First-principles data

When IrC2O2Cl3 (C2/m) is calculated with r²SCAN+D4, the net moment is 0.00 μB/atom.
We ran GGA-PBEsol on Ni6Be5Si4 (P-3m1) and found that its net moment is 0.00 μB/atom.
When CdCu$_{2}$S$_{2}$ (C222) is calculated with r²SCAN, the net moment is 0.00 μB/atom.
When LiSbO2 (P21/c) is calculated with GGA-PBE, the net moment is 0.00 μB/atom.
When BaPt4Ga (Cmmm) is calculated with r²SCAN, the net moment is 0.00 μB/atom.
When dilithium cuprate (Li$_{2}$CuO$_{2}$) (C2/c) is calculated with r²SCAN, the net moment is 0.00 μB/atom. Measurements on Li2CuO2 (Immm) find a saturation moment per atom of 0.198 μB (single crystal, in a saturating field, 1.45 K, pulsed-field magnetization to 60 T).
We ran r²SCAN on TlCsO$_{2}$ (P6$_{3}$/mmc) and found that its net moment is 0.00 μB/atom.
When Au$_{5}$CaSi (P4/mmm) is calculated with r²SCAN, the net moment is 0.00 μB/atom.